Simulation summary

Calculations on NiO7P2 in C2, #5 with r²SCAN+U shifted to the HSE06 gap yield a refractive index approximately perpendicular to (001) at a wavelength of 589 nm of 2.01, a RI at 589 nm (along b) of 2.76 and a real part of the refractive index at 589 nm with the electric field 3° off the a axis of 2.28.
With SevenNet-l3i5 (machine-learned potential), we obtain for BaCo2Ge in P63/mmc, #194 (at 6 GPa) an average volume per atom of 19 Å³/atom.
With DFT (r2SCAN), we obtain for Al2NOTi4 in P-3m1, #164 a modulus of elasticity in shear of 116 GPa and a Young's modulus of 283 GPa.
With PBEsol+SOC, we obtain for EuGe2-type barium disilicide a density of states within about 0.2 eV of the Fermi energy of 0.327 states/eV per atom and an average Fermi velocity of 5.500 10⁵ m/s.
Calculations on Tl3Mn2VTe6 in C2/m with r²SCAN+rVV10 yield a thallium 6s density of states at the Fermi energy per eV per thallium atom of 0.068, a thallium 6p density of states at the Fermi energy per eV per thallium atom of 0.13, a manganese 3d density of states at the Fermi energy per eV per manganese atom of 0.21, a vanadium 3d density of states at the Fermi energy per eV per vanadium atom of 1.04, a tellurium 5s density of states at the Fermi energy per eV per tellurium atom of 0.013 and a tellurium 5p density of states at the Fermi energy per eV per tellurium atom of 0.40.
Calculations on amorphous Si1O1.71N0.19 on GaAs with r²SCAN with hybrid band edges (remark: a learned potential made the glass; this method failed its lab check) yield a conduction band discontinuity (insulator minus the semiconductor) of 3.853 eV and a valence band discontinuity (barrier for holes from the semiconductor into the insulator) of 3.462 eV.
With PBEsol+DMFT at 600 K, we obtain for Mg2S5V3 in P-6m2, #187 a smaller of the magnetic-ion shares of the valence and conduction band edge states in DMFT, taken as 0 when no gap exists or a wide band sets it of 87 %.
With r²SCAN with HSE06 band edges, we obtain for interstitial Li in cubic Ag2O in Pn-3m (in equilibrium with the phases into which the crystal would decompose) an E_form at the VBM (q = +1) of 0.89 eV and an E_form at the VBM (q = 0) of 1.89 eV.
Calculations on AgAu8Zn6 in R-3, #148 with DFT (r2SCAN) yield an EFG asymmetry (Ag) of 0.00, an EFG tensor eigenvalue V_zz for Zn of 4.05 ×10²¹ V/m², an EFG asymmetry (Zn) of 0.23, a magnitude of the Zn quadrupole coupling constant of 12.0 MHz and a highest nuclear quadrupole resonance frequency of zinc of 3.55 MHz.
With DFT (r2SCAN), we obtain for BaMg4Si2 in Cmmm, #65 a theoretical density of 2.91 g/cm³, an energy relative to competing phases of 35 meV per atom, a cohesive energy of 2.87 eV per atom and a DOS at the Fermi level of 0.28 per eV per atom.
With r²SCAN+U, we obtain for Fe2O6PaTi in P1, #1 a formation enthalpy of -2.7 eV per atom.
With r²SCAN+rVV10, we obtain for Ag3CsSe5Tb2 in Cmcm, #63 an average volume per atom of 26 Å³/atom. In experiments on Ag3CsSe5Tb2 (Cmcm), the volume is 26.14 Å³/atom (diffraction).
With DFT (r2SCAN), we obtain for Zr3SSeTe4 in P3m1 (+1% biaxial strain in the (0001) plane) a theoretical VBM–CBM gap of 0.0 eV.
Calculations on Sc2NbMn5B2 in P4/mbm with DFT (r2SCAN) yield a magnetization of 0.88 T and a spin polarization at the Fermi level of -32 %.
With DFT (r2SCAN), we obtain for BaNi2Sb2 in C2/m, #12 a stiffness matrix element C46 of 15.0 GPa.
Calculations on Ag4MgSc5 in P4/mmm, #123 with DFT (r2SCAN) yield a mean Bader atomic volume of scandium of 13.2 Å³, a mean Bader atomic volume of magnesium of 23.3 Å³ and a mean Bader atomic volume of silver of 29.1 Å³.